DFT results

1. SrAl2O4 (P21): revPBE+D3 calculated bandgap 4.46 eV; vs observed: band gap 6.5 eV
2. Cu2SrO2 (I41/amd), (100) surface, terminated by half a plane of Cu over SrCuO2, from the bulk band edges: HSE06 valence band maximum below the vacuum level 4.41 eV
3. Ca2PtO4 (Pbca): r2SCAN average Bader volume of Ca 11.8 Å³, average Bader volume of Pt 12.4 Å³, average Bader volume of O 13.2 Å³
4. Ru2PdAl3 (Cmmm): r2SCAN-L electronic density of states near the Fermi level (within about 0.2 eV) 0.212 states/eV per atom
5. C12H24CoN18O10 (P-1): HSE06 calculated bandgap 3.67 eV
6. YZn2Ga2 (I4/mmm): r2SCAN ΔHf -0.52 eV per atom
7. CdHo2S4 (Fd-3m): r2SCAN+rVV10 (remark: 4f levels left out) slope of Eg versus pressure -15.1 meV/GPa, calculated volume deformation potential of the band gap aV 1.10 eV, calculated slope of the minimum direct gap vs. ln(V/V0) 1.10 eV, K 72.6 GPa
8. Mg2BC (P63/mmc): r2SCAN V/N 11.5 Å^3/atom
9. Ag3Mg3Sc4 (P63/mmc): r2SCAN (remark: the magnetic order is undecided) largest atomic magnetic moment 0.23 Bohr magnetons, magnetization 0.08 T, Fermi-level spin polarization magnitude 9 %, E(lowest non-FM order) − E(FM) 2 meV per magnetic atom
10. TiCo6P4 (P-6m2): r2SCAN shear modulus of elasticity 106 GPa, E 276 GPa
11. VCaCsS4 (P21/m): r2SCAN+rVV10 E_hull 0.0 meV per atom, E_coh per atom 4.46 eV per atom, theoretical density 3.04 g/cm3
12. Sn4Si3Ge (P3m1): r2SCAN ΔHf 0.10 eV per atom